First-principles data

Cd<sub>5</sub>Te<sub>4</sub>S in I-4, #82; HSE06; calculated bandgap 1.58 eV
BiSb<sub>2</sub>Se<sub>5</sub> in C2/m, #12; r²SCAN+rVV10; calculated bandgap 0.42 eV
zincblende SiGe; HISS; calculated bandgap 1.33 eV [measured: Si0.5Ge0.5 (alloy, amorphous): optical gap = 1.45 eV (film, hydrogenated a-Si,Ge:H, about 50 at.% Ge, glow discharge, Tauc plot)]
cubic Laves phase YCo2 in Fd-3m; r2SCAN; calculated bandgap 0.00 eV [measured: band gap = 0 eV (a metal, no gap)]
Y<sub>4</sub>Sb<sub>3</sub>Bi in Cmmm, #65; HSE06; calculated bandgap 0.00 eV
ZnIn<sub>2</sub>As<sub>2</sub>Te in P3m1, #156; HSE06; calculated bandgap 0.77 eV
AuGeSb in C2, #5; r²SCAN+rVV10; calculated bandgap 0.00 eV
Ru<sub>5</sub>Rh in Cm, #8; PBEsol; calculated bandgap 0.00 eV
Sr2NiB10 in Pbam; r2SCAN; calculated bandgap 0.00 eV
Cu<sub>12</sub>Ga<sub>3</sub>Ge in Fmm2, #42; MS1; calculated bandgap 0.00 eV
CaH<sub>2</sub>S<sub>2</sub> in P-3m1, #164, with the lattice vectors of SrH<sub>2</sub>S<sub>2</sub>; LDA; calculated bandgap 3.22 eV
Rb2Pm2PaSe6 in C2/m; r²SCAN+rVV10 (remark: 4f levels left out); calculated bandgap 0.72 eV